First-principles data

With r2SCAN, we obtain for La8IrCu2 (C2/m) a mean atomic volume of 29.7 Å^3/atom.
Calculations on electrons in InAlF4 (C2/c) with HSE06 + SOC yield a Seebeck coefficient (1e+18 cm⁻³ doping, 900 K) of -716 μV K⁻¹, a Seebeck coefficient (1e+19 cm⁻³ doping, 900 K) of -518 μV K⁻¹, a Seebeck coefficient (1e+20 cm⁻³ doping, 900 K) of -320 μV K⁻¹ and a Seebeck coefficient (1e+21 cm⁻³ doping, 900 K) of -130 μV K⁻¹.
Calculations on C15H9ClO2 (P-1) with r2SCAN+rVV10 shifted to the HSE06 gap yield a refractive index (589 nm, nearly ⊥ bc plane) of 1.52, a refractive index at 589 nm for light polarized at 8° to b of 2.05 and a refractive index (589 nm, 14° from c) of 2.55.
With r2SCAN, we obtain for Mg2InNbO6 (R3) a temperature coefficient of the valence band edge at 300 K (fixed lattice) of 0.40 meV/K, a VBM ZPR (fixed lattice) of 295 meV and a valence band edge shift at 300 K (fixed lattice) of 355 meV.
With r2SCAN+rVV10, we obtain for Cs2TlP (Imm2) a mean atomic volume of 42.0 Å^3/atom.
With r2SCAN, we obtain for CoMnScSbO6 (R3) a maximum local moment m_max of 4.05 Bohr magnetons, a magnetic polarization J of 0.21 T and an energy change from FM to the most stable non-FM ordering of -41 meV per magnetic atom.
Calculations on TaPdPt2 (Pmmn) with r2SCAN yield a bulk modulus of 267 GPa.
With HSE06, we obtain for BaZrN2 (P4/nmm) a total magnetic moment per atom of 0.00 μ_B/atom.
Calculations on Hf6RuSb2 (P-62m) with r2SCAN yield a 450 nm reflectance of 47 %, a 550 nm reflectance of 51 %, a 633 nm reflectance of 53 % and a 650 nm reflectance of 53 %.
With r2SCAN with HSE06 band edges, we obtain for La on Th's site in Rb2ThF6 (P-62m) an unpaired electron count at charge +1 of 0.00, an unpaired electron count at charge 0 of 1 and an unpaired electron count at charge -1 of 0.00.
With HSE06, we obtain for M-terbium tantalate (remark: 4f levels left out) a calculated band gap of 5.74 eV. In the lab, it shows a band gap of 4.0 eV (optical transmittance).
With r2SCAN with HSE06 band edges, we obtain for the O self-interstitial in Cd2ZnO3 (Imm2) a 0–0 transition energy for electron capture starting from charge state +1 of 0.64 eV, a lattice reorganization energy λ (e⁻ capture, initial q = +1) of 0.83 eV, an avg. phonon energy (e⁻ capture at q = +1) of 76 meV and a classical barrier for nonradiative electron capture in the +1 charge state of 0.01 eV.
Calculations on C16H10CdN4O2 (P-1) with HSE06+D3 yield an average electron effective mass of 5.72 m0.
Calculations on Cu2SnO3 (Imm2) with r2SCAN + SOC (remark: The undoped crystal's own electrons and holes change the coefficient by 10 μV/K or more up to 10²¹ per cm³ at 300 K, up to 10²¹ at 600 K and up to 10²¹ at 900 K, and the second set's often at heavier doping and lower temperature too. Those values, of which some even have their sign reversed, hang on the overlap, and on giving electrons and holes the same relaxation time. r2SCAN can close a real gap. HSE06 gives these bands no gap) yield an intrinsic c-axis conductivity normalised by the relaxation time τ at 300 K of 14 ×10¹⁸ per Ω m s, an intrinsic c-axis conductivity normalised by the relaxation time τ at 600 K of 19 ×10¹⁸ per Ω m s and an intrinsic c-axis conductivity normalised by the relaxation time τ at 900 K of 26 ×10¹⁸ per Ω m s.
Calculations on a neutral C vacancy in Ti3GaC2 MAX phase (C-rich) with r2SCAN yield a formation energy E_f of 2.81 eV.
With PBEsol, we obtain for Ti6Rh8NiPd (I4/mmm) a mean atomic volume of 14.1 Å^3/atom.